At the DFT (r2SCAN) level, Hf4InGe7 in I-4m2 shows a mean Bader charge (Hf) of 1.47 e, a mean Bader charge (In) of -0.05 e and a mean Bader charge (Ge) of -0.83 e.
At the DFT (r2SCAN) level, HfTiAs2 in P-3m1 shows an interband ε2 (3 eV) of 12 and an interband ε2 (5 eV) of 9.3.
According to DFT (r2SCAN), La2Mg4CoCu in Amm2 has a mean Bader basin volume (La) of 27.6 Å³, a mean Bader basin volume (Mg) of 13.1 Å³, a mean Bader basin volume (Co) of 39.1 Å³ and a mean Bader basin volume (Cu) of 37.2 Å³.
According to DFT (r2SCAN), Ca(HF)(AsF6)2 in P21/c has an energy above hull of 1 meV/atom, a cohesive energy of 3.86 eV/atom and a density of 3.15 g/cm³.
At the DFT (r2SCAN) level, La2Pd2O5 in P42/m (calculated at 300 K) shows a median free path (heat carriers) of 81 nm, a median speed (heat carriers) of 2.8 km/s and a median lifetime (heat carriers) of 20 ps.
According to DFT (r2SCAN), Hf3Cu2Au in P4mm has an electrons outside the atoms per formula unit of 0.27.
According to MS-PBEl, a (11-20)-oriented RuRh2 surface in P-3m1 (film 6.7 angstroms in thickness) has a density of states within about 0.2 eV of the Fermi level of 1.418 states/eV per atom.
Experimentally, TiSe (P63/mmc) has a volume of 17.06 Å³/atom (diffraction). According to DFT (r2SCAN), TiSe in P63/mmc has a volume of 17 Å³ per atom.
According to DFT (r2SCAN), a (11-21)-oriented Hf2Ta2Al3 surface in P6/mmm has a work function of 4.2 eV.
At the DFT (r2SCAN) level, Sr3Rh3As2 in Pnma shows a mean Bader basin volume (Sr) of 19.4 Å³, a mean Bader basin volume (Rh) of 26.1 Å³ and a mean Bader basin volume (As) of 22.1 Å³.
Experimentally, PbC2O4 (P-1) has a formation enthalpy of -851.4 kJ/mol (298 K). At the rev-vdW-DF2 level, PbC2O4 in C2/c shows a formation energy of -1.3 eV per atom.
According to r²SCAN+rVV10, C19H18FNO in P21 has an electron mass (along a) of 9.6 m_e and an electron mass (along b) of 36 m_e.
According to DFT (PBEsol), RaCrS2 in P4/nmm has a net magnetic moment of 1.0 μB per atom.
According to hybrid DFT (HSE06), KNaUBr6 in P-31c has a sizes of the largest moments within atomic spheres (U) of 1.94 μB.
At the hybrid DFT (HSE06) level, Ba2MnSi2O7I in P4bm shows a volume of 16 Å³ per atom.
According to r²SCAN+rVV10 and r²SCAN, Cu2In2Te3S in C2 has a largest shear thickness coupling k2 of 0.3 %, a largest clamped film e31f of 0.08 C/m² and a largest harvesting figure of 0 GPa.
According to r²SCAN+U, Sr2YMoO6 in C2/m has a hole mass (along b) of 4.4 m_e, a hole mass (at 11° from c) of 5.6 m_e and a hole mass (at 11° from the normal to the bc plane) of 28 m_e.
According to DFT (r2SCAN), Yb2Cu4As3 in P-62m has a colour CIELAB (L*) of 71, a colour CIELAB (a*) of -3, a colour CIELAB (b*) of -5 and a colour CIELAB (C*) of 6.
At the HSEsol level, a (110)-oriented Ag5Al2 surface in I4/mmm (film 10.8 angstroms in thickness) shows a calculated band gap of 0.0 eV.
According to DFT (r2SCAN), NbW5Mo2 in I4/mmm has a plasma frequency of 7.40 eV, a rms Fermi velocity of 9.35 ×10⁵ m/s and a resistivity times mean free path of 8.95 ×10⁻¹⁶ Ω m².
According to DFT (r2SCAN), Ca2RhPtP2 in Pmc21 has an interband ε2 (0.5 eV) of 19, an interband ε2 (0.75 eV) of 9.0, an interband ε2 (1 eV) of 5.9, an interband ε2 (1.25 eV) of 11, an interband ε2 (1.5 eV) of 17 and an interband ε2 (2 eV) of 14.
At the HSE06+D3 level, trigonal SrGe2 shows a calculated band gap of 0.0 eV.
At the r²SCAN+rVV10 level, RbTlCl2 in P4/mmm shows a volume of 28 Å³ per atom.
According to r²SCAN+rVV10, Cs2Li2ThTe4 in C2/m has a volume of 36 Å³ per atom.
According to DFT (r2SCAN), BaMnPF in P4/nmm (at 600 K) has a lattice thermal conductivity within one 100 nm grain (a) of 3.0 W/(m K), a lattice thermal conductivity within one 100 nm grain (b) of 3.0 W/(m K) and a lattice thermal conductivity within one 100 nm grain (c) of 1.3 W/(m K).
According to r²SCAN+rVV10, Ni3GeTe2 in P63/mmc has a formation energy of -0.3 eV per atom.
At the DFT (r2SCAN) level, Cu8SnS8 in P-4m2 shows a states at Fermi level with spin-orbit coupling of 0.65 per eV per atom.
According to DFT (r2SCAN), TiV5 in C2/m has a formation energy of 0.0 eV per atom.
At the DFT (r2SCAN) level, a neutral Hf-on-Sr antisite in Sr2HfTiO6 in C2/m (30-atom cell, from the pure elements) shows a formation energy of 2.5 eV.
According to r²SCAN+rVV10, GaVSe3 in P21/m has a field gradient Vzz (Ga) of 12.2 ×10²¹ V/m², a field gradient's asymmetry (Ga) of 0.35, a quadrupole coupling size (Ga) of 50.3 MHz, a highest NQR line (Ga) of 25.6 MHz, a field gradient Vzz (V) of 3.92 ×10²¹ V/m² and a field gradient's asymmetry (V) of 0.10.
Measurements on Si (Fd-3m) find a smallest direct gap of 3.29 eV (at 300 K, by electroreflectance, on a single crystal). At the DFT (r2SCAN) level, Si in C2/m (at 2 GPa) shows a calculated smallest direct gap of 0.710 eV.
At the r²SCAN+U level, BaNi3FeO8 in C2/m (calculated at 600 K) shows a median speed (heat carriers along the best direction) of 3.2 km/s and a median lifetime (heat carriers along the best direction) of 2.2 ps.